First-principles data

At the r²SCAN level, Na8Ag2Hg2S7 (Fmm2) shows a heat of formation of -0.77 eV atom⁻¹.
At the LDA level, AlBN2 (P-4m2) shows an average electron effective mass of 0.42 m_e.
At the PBE0@PBE level, wurtzite silicon carbide (+1% biaxial strain in the (0001) plane) shows a calculated minimum direct energy gap of 5.591 eV. Experiment gives unstrained SiC (3C, F-43m) a smallest direct gap of 6.0 eV (298 K).
According to LDA, MgSiNi3 (Pm-3m) has a heat of formation of 0.08 eV atom⁻¹.
At the r²SCAN level, Ta2Mo2Fe3 (P6/mmm) shows a density of 11.94 g/cm^3, a cohesive energy per atom of 5.91 eV atom⁻¹ and a DOS(E_F) of 0.704 per eV per atom.
According to r2SCAN+U, GaV2O5 (Cc) has a highest magnetic moment on any atom of 1.44 μB, a saturation magnetisation μ_0M_s of 0.43 T and a ferromagnetic stabilization energy relative to the lowest competing magnetic order of 3 meV per magnetic atom.
According to PW91, cubic SrTiO3 (Pm-3m) has a mean atomic volume of 12.2 Å3/atom. When it is measured, the volume is 11.85 Å³/atom (diffraction).
According to PET-OMAD-S (machine-learned potential), RuIr (P-6m2) has a second-order elastic constant C44 of 161.6 GPa, a Poisson's ratio from the Hill-averaged bulk and shear moduli of 0.267, a longitudinal wave velocity of the polycrystalline aggregate of 5.859 km s⁻¹, a transverse wave speed c_T in a polycrystalline solid of 3.304 km s⁻¹ and a θ_D from the mean sound velocity of 457.8 K.
At the r²SCAN level, BaNi(CO3)2 (P-31c) shows a bulk modulus K of 89 GPa.
According to r2SCAN+rVV10, GdSbBr6 (R3) has a mean atomic volume of 34.3 Å3/atom.
At the rev-vdW-DF2 level, RbKO (R-3m) shows a mean atomic volume of 26.2 Å3/atom.
At the r²SCAN level, CrP3 (Pnma) shows a calculated band gap of 0.00 eV.
According to r2SCAN+rVV10, Na2NiTi5O12 (Pm) has a mean atomic volume of 12.4 Å3/atom.
According to HSE06, potassium fluoroformate (Cm) has a heat of formation of -1.90 eV atom⁻¹.
According to LDA, ordered Cs0.5K0.5Cl (R-3m) (at 4 GPa) has a calculated minimum direct energy gap of 5.031 eV.
At the PBE level, barium metaniobate (P21/c) shows a density of 5.39 g/cm^3, an E_compound − E_competing phases of -42 meV per atom and a cohesive energy per atom of 6.71 eV atom⁻¹. Experimentally, BaNb2O6 (orthorhombic) has a density of 5.44 g/cm³ (298 K).
At the r²SCAN level, hexagonal close-packed magnesium shows a phonon resistivity ρ_ph perpendicular to c at T = 300 K of 4.431 uOhm cm, a c-axis resistivity due to electron-phonon scattering at 300 K of 3.748 uOhm cm, a λ_ep of 0.233 and an electron MFP at 300 K of 26.67 nm. As measured, it has a resistivity of 4.5 μΩ cm (hexagonal, single crystal, in the basal plane, 298 K), a resistivity of 3.94 μΩ cm (single crystal, along c, 300 K) and an electron–phonon coupling constant of 0.29 (hcp, tunnelling, proximity tunnel effect).
According to PBE, LiCo2Ga (Fm-3m) has a highest magnetic moment on any atom of 0.67 μB, a saturation magnetisation μ_0M_s of 0.31 T, an absolute value of the spin polarization at E_F of 76 % and a ferromagnetic stabilization energy relative to the lowest competing magnetic order of 21 meV per magnetic atom.
At the HSE06@PBE level, HfSiC2 (R3m) (-2% uniaxial strain along [0001]) shows a calculated minimum direct energy gap of 2.211 eV.
At the PBE level, OsFe3B4 (Pm) shows a DOS within ~0.4 eV of E_F of 0.723 states/eV per atom, a spin polarization P close to the Fermi level of -52.60 % and a largest local spin magnetic moment μ_spin of 1.657 μB.
According to r²SCAN, KCuFeSe2 (P21/c) has a density of 4.80 g/cm^3, an E_compound − E_competing phases of 30 meV per atom and a cohesive energy per atom of 3.61 eV atom⁻¹.
According to r²SCAN, AcPdGe (P-6m2) has a heat of formation of -0.96 eV atom⁻¹.
According to PBE, RbNiIO6 (P312) has a density of 4.24 g/cm^3, an E_compound − E_competing phases of 19 meV per atom and a cohesive energy per atom of 3.57 eV atom⁻¹.
According to PBEsol, GeSi3 (P-4m2) (+3% shear strain between [110] and [001]) has a min. optical phonon freq. at Γ (imag. as negative) of 113.6 cm^-1.